Measured properties

As measured, Na3AsSO15 (P212121, Z = 4, 213 K, diffraction) is found to have a unit cell volume of 1645 Å³.
ErPd2Pb (Fm-3m, Z = 4, powder X-ray diffraction) was studied experimentally, and its unit cell volume equals 308.9 Å³.
AgTeNO5 (Pbcn, Z = 4, diffraction) was studied experimentally, and its unit cell volume equals 421.1 Å³.
As measured, GdCo4B (P6/mmm, Z = 2) is found to have a unit cell volume of 151 Å³.